Simulation summary

| Compound | Symmetry | Case | Method | Remark | Result | experiment |
|---|---|---|---|---|---|---|
| Si3B22C4 | P1, No. 1 | - | HSE06 | - | theoretical smallest direct gap 3.30 eV | - |
| Sr2CaTi3O9 | P4/mmm, No. 123 | - | r2SCAN | - | average volume per atom 11.8 A^3/atom | - |
| BaPd2As2 | P4/mmm, No. 123 | conduction-band electrons | r2SCAN with spin–orbit coupling | The undoped crystal's own electrons and holes change the coefficient by 10 μV/K or more up to 10²¹ per cm³ at 300 K, up to 10²¹ at 600 K and up to 10²¹ at 900 K, and the second set's often at heavier doping and lower temperature too. Those values hang on the overlap, and on giving electrons and holes the same relaxation time. r2SCAN can close a real gap | max. power factor/τ (T = 300 K) 2.1 ×10¹⁰ W/(m K² s); max. power factor/τ (T = 600 K) 5.6 ×10¹⁰ W/(m K² s); max. power factor/τ (T = 900 K) 9.1 ×10¹⁰ W/(m K² s) | - |
| Rb3TlPu2O9 | P-3m1 | - | r2SCAN+U | - | Pu spin moment magnitude (with SOC) 1.34 μB | - |
| Fr2K(CO3)2 | C2/m | - | HSE06 | - | theoretical smallest direct gap 0.12 eV | - |
| InGaPAs | P-4m2 | neutral P-on-As antisite, 32-atom cell, from the pure elements | PBEsol | - | formation enthalpy -0.11 eV | - |
| Fe8CoRuRh6 | Pm-3m, No. 221 | double counting: fixed, bands: r2scan, kelvin: 600 | r2SCAN+DMFT at 600 K with a fixed double counting | - | proportion of states on the magnetic ions at the poorer edge of the DMFT band gap, defined as 0 if the gap is absent or set by a broad band 0.00 %; DMFT lasting moment m averaged over the Fe sites 2.70 μB | - |
| CsRbTl2Cl4 | P2/m, No. 10 | - | r2SCAN+rVV10 shifted to the HSE06 gap | - | RI (589 nm, ⊥ bc plane) 1.83; refractive index nb at 589 nm 1.84; refractive index at 589 nm for light polarized along c 1.84 | - |
| Zr3Fe2Ga4 | C2/m, No. 12 | - | r2SCAN | - | (ρλ)_max (worst transport axis) 36.8 ×10⁻¹⁶ Ω m² | - |
| Na(H2)(SH) | Pmc2_1, No. 26 | - | r2SCAN+rVV10 | - | m*e (∥ layers) 0.45 m₀; me* (DOS) 1.1 m₀; Nc at room temperature 3e+19 cm⁻³; CB1–CB2 separation 1.42 eV; mh* 1.5 m₀; in-plane mh* 1.0 m₀ | - |
| MgIn2CdCl6 | R3, No. 146 | - | r2SCAN | - | formation enthalpy -1.41 eV per atom | - |
| (010) Ba8Ni6N7 surface | C2/c, No. 15 | 2 Ba termination above 2 N, from the bulk band edges | r2SCAN | - | surface electron affinity (EA) 2.38 eV | - |
| Mg2CdZn2Se5 | Imm2 | electrons | HSE06 with spin–orbit coupling | - | max. power factor/τ (T = 300 K) 1.6 ×10¹⁰ W/(m K² s); max. power factor/τ (T = 600 K) 4.5 ×10¹⁰ W/(m K² s); max. power factor/τ (T = 900 K) 8.0 ×10¹⁰ W/(m K² s) | - |
| RhZnGe | P4/nmm, No. 129 | - | r2SCAN | - | plasma frequency 5.56 eV; RMS Fermi velocity 7.20 ×10⁵ m/s; resistivity–mean free path product (ρλ) 11.8 ×10⁻¹⁶ Ω m²; minimum plasma frequency 4.19 eV; ħω_p (max) 6.13 eV; product of bulk resistivity and mean free path (ρ0λ) along the optimal axis 9.69 ×10⁻¹⁶ Ω m² | - |
| HP-potassium triborate | - | at 300 K | r2SCAN | - | a-axis lattice thermal conductivity 2.6 W/m·K; phonon thermal conductivity along b 2.8 W/m·K; c-axis lattice thermal conductivity 3.8 W/m·K | - |
| chalcostibite copper antimony disulfide | - | - | RPBE | - | formation enthalpy -0.20 eV per atom | formation enthalpy -127 kJ/mol (at 298 K, by electromotive force measurements) |
| Cs2Ni3PuF12 | C2/m, No. 12 | - | r2SCAN+U | - | E_above_hull 39 meV per atom; crystal density 5.10 g/cm³ | - |
| Mg5Se4S | Immm | - | r2SCAN shifted to the HSE06 gap | - | theoretical optical absorption onset relative to Eg 1.13 eV; direct optical absorption onset E_onset at 10 μm⁻¹ 4.66 eV; linear absorption coefficient (direct transitions, 589 nm) 0.00 per μm; η_max of an ideal 0.5 μm thick solar cell (direct transitions only) 0.3 % | - |
| Sc2Se2S | C2/m | - | r2SCAN | - | average volume per atom 23.2 A^3/atom | - |
| La2Au2Zn3 | C2/m, No. 12 | - | r2SCAN | - | spectral width of the hyperbolic regime 0.00 eV; average imaginary part of the interband relative permittivity (800–2500 nm) 49 | - |
| Y4MgS7 | Cm | (101) surface | r2SCAN+rVV10 | - | surface energy 0.74 J/m² | - |
| Al3Ga3S6TeSe2 | Cm, No. 8 | +3% biaxial strain in the (001) plane | TASK | - | theoretical energy band gap 1.64 eV | - |
| Co2GeAs | P2_1/c, No. 14 | - | r2SCAN | - | 3d orbital population per Co atom (occupied states) 8.0; occupied Co 3d band center relative to the Fermi level -1.87 eV; 4s orbital population per Ge atom (occupied states) 1.5; occupied Ge 4s band center relative to the Fermi level -8.97 eV; 4p orbital population per Ge atom (occupied states) 2.8; occupied Ge 4p band center relative to the Fermi level -3.85 eV | - |
| HfRhSi | Pnma, No. 62 | - | r2SCAN | - | reflectance at a wavelength of 450 nm 44 %; reflectance at a wavelength of 550 nm 50 %; reflectance at a wavelength of 633 nm 54 %; reflectance at a wavelength of 650 nm 53 % | - |
| AsSeCl | P2_1/c, No. 14 | - | r2SCAN+rVV10 | - | hole eff. mass (12° from ab-plane normal) 0.62 m₀; mh* (12° from a) 1.3 m₀; hole effective mass along [010] 2.2 m₀ | - |
| Sc3InS6 | R3, No. 146 | - | Boltzmann equation in r2SCAN | - | fraction of the phonon thermal conductivity carried by interband tunneling at room temperature (r2SCAN BTE) 10.04 %; κph anisotropy ratio (max/min, 300 K, r2SCAN-BTE) 1.14; minimum principal component of κph(300 K) from the BTE at the r²SCAN level 2.75 W/m·K; average frequency-normalised phonon linewidth at room temperature (Boltzmann transport, r2SCAN) 2.32 %; direction-averaged lattice contribution to the thermal conductivity at room temperature from Boltzmann transport theory at the r2SCAN level 2.88 W/m·K | - |
| TiAgSn | P6_3/mmc, No. 194 | - | r2SCAN | - | ⟨q_Bader⟩(Ti) 1.08 e; ⟨q_Bader⟩(Ag) -0.66 e; ⟨q_Bader⟩(Sn) -0.42 e | - |
| Mn5GeSi2 | Amm2, No. 38 | - | r2SCAN | - | magnetic moment 1.79 μB per atom | - |
| Zr2NiPdCu2Ga2 | P-4m2, No. 115 | - | r2SCAN | - | formation enthalpy -0.50 eV per atom | - |
| Mo (110) on top of ZrS3 (001) | - | - | r2SCAN+rVV10 | - | shortest distance across the interface 2.33 Å; interfacial dipole energy 0.04 eV | - |
| C4H4O4Pb | P2_1/c, No. 14 | - | r2SCAN+rVV10 | - | E_above_hull 100 meV per atom; cohesive energy 5.00 eV per atom; crystal density 3.98 g/cm³; spin-orbit-corrected formation energy per atom -0.767 eV per atom | - |
| SrIr2GeSi | I4mm, No. 107 | - | r2SCAN | - | 5d orbital population per Ir atom (occupied states) 8.2; occupied Ir 5d band center relative to the Fermi level -3.43 eV; 4s orbital population per Ge atom (occupied states) 1.5; occupied Ge 4s band center relative to the Fermi level -9.41 eV; 4p orbital population per Ge atom (occupied states) 3.0; occupied Ge 4p band center relative to the Fermi level -3.96 eV | - |